Computed values

r2SCAN+rVV10 run on amorphous tantalum germanium oxide (Ge/(Ta+Ge) = 0.42) (remark: a learned potential made the glass) finished: material density = 5.973 g/cm³, Young modulus = 71.094 GPa, mean cation coordination number = 4.984, mean bond length ⟨d⟩ = 1.879 Å, per-atom formation energy = -2.513 eV/atom
r2SCAN meta-GGA run on NbZr3N4 (R-3m) finished: D_calc = 7.50 g/cm³, decomposition energy (negative if stable) = 66 meV per atom, density of states at the Fermi level = 0.35 per eV per atom
r2SCAN meta-GGA run on MoTi4N5 (I4/mmm) finished: D_calc = 6.181 g/cm³, mean nearest-neighbour distance = 2.112 Å, lattice parameter a = 3.004 Å, unit-cell edge length c = 21.28 Å, average distance from the Mo site to its 6 nearest neighbors = 2.142 Å
r2SCAN meta-GGA run on MoTaB2 (Amm2) finished: D_calc = 11.53 g/cm³, decomposition energy (negative if stable) = -5 meV per atom, atomisation energy per atom = 7.20 eV/atom, density of states at the Fermi level = 0.37 per eV per atom
optB86b-vdW run on LaSb3Te6 (R3m) finished: D_calc = 6.22 g/cm³, decomposition energy (negative if stable) = 69 meV per atom
r2SCAN meta-GGA run on Ga2Nb3 (P4/mbm) finished: D_calc = 8.314 g/cm³, mean nearest-neighbour distance = 2.571 Å, lattice parameter a = 6.901 Å, unit-cell edge length c = 3.508 Å, average distance from the Ga site to its 9 nearest neighbors = 2.678 Å [experiment: a = 6.922, c = 3.5 Å (diffraction)]
r2SCAN0 run on InCa8Sr23O32 (P4/mmm) finished: D_calc = 4.77 g/cm³
r2SCAN meta-GGA run on InMoZr2 (Fm-3m) finished: D_calc = 8.03 g/cm³, decomposition energy (negative if stable) = 103 meV per atom, atomisation energy per atom = 5.04 eV/atom, density of states at the Fermi level = 0.57 per eV per atom
r2SCAN+rVV10 run on FeB31N32 (C2) finished: D_calc = 2.41 g/cm³, atomisation energy per atom = 6.82 eV/atom
r2SCAN meta-GGA run on RhFeCaC2 (I-4m2) finished: D_calc = 5.69 g/cm³
r2SCAN meta-GGA run on ZnAlAsS (Pmn21) finished: D_calc = 3.91 g/cm³, decomposition energy (negative if stable) = 1 meV per atom, atomisation energy per atom = 3.52 eV/atom
r2SCAN meta-GGA run on Al2Ca3Ge3O12 garnet finished: D_calc = 4.36 g/cm³, decomposition energy (negative if stable) = -53 meV per atom, atomisation energy per atom = 5.74 eV/atom [experiment: density 4.37 g/cm³ (garnet, powder, buoyancy in n-octane)]
r2SCAN meta-GGA run on Ga3AlYSr (R3m) finished: D_calc = 5.461 g/cm³, mean nearest-neighbour distance = 2.932 Å, lattice parameter a = 5.677 Å, unit-cell edge length c = 13.49 Å, average distance from Al to its 6 nearest neighbors = 2.782 Å, average distance from Ga to its 6 nearest neighbors = 2.820 Å
r2SCAN meta-GGA run on GaCoTb3S7 (P63) finished: D_calc = 5.59 g/cm³
r2SCAN meta-GGA run on Ir2SrSb2 (P4/nmm) finished: D_calc = 10.7 g/cm³
r2SCAN meta-GGA run on Y6MgSi2S14 (P3) finished: D_calc = 3.68 g/cm³, decomposition energy (negative if stable) = -4 meV per atom, atomisation energy per atom = 5.28 eV/atom [experiment: Y6MgSi2S14 (hexagonal, P63): density 3.745 g/cm³ (single crystal, calculated from X-ray cell)]